Simulation summary

PBEsol, harmonic predicts that Zr2Cu6P5 (space group R-3m, No. 166) has a top-to-bottom frequency ratio of the lowest-lying gap in the PBEsol phonon spectrum (1 when there is no gap) of 1.36, a PBEsol zero-point energy of 39.3 meV atom⁻¹ and a vibrational entropy at 298 K (PBEsol) of 377 J/(mol K).
PBEsol with the coupling to phonons predicts that HfRe2 (space group Fd-3m) has an electronic heat capacity coefficient γel of 15.80 mJ/(mol K²). In experiments on HfRe2 (P63/mmc), the Sommerfeld coefficient is 11.04 mJ/(mol K²).
a learned potential, harmonic, at constant volume, on a structure that the potential relaxed and DFT didn't gives LaRe6Ge2 (space group P4/mmm, No. 123) (element: Ge) a harmonic phonon heat capacity at 298 K calculated with a machine-learned potential of 213.3 J/(mol K).
DFT (PBEsol) gives CO2-V a lowest zone-center optical phonon frequency (negative if imaginary) of 341.8 1/cm, a mean linear thermal expansivity at 300 K of 4.052 ppm/K, a linear thermal expansion coefficient perpendicular to the c axis at 300 K of 5.345 ppm/K, a CTE ∥ c at 300 K of 1.466 ppm/K, a macroscopic Grüneisen parameter at 300 K of 0.708 and an isobaric heat capacity Cp at T = 300 K of 33.66 J/(mol K).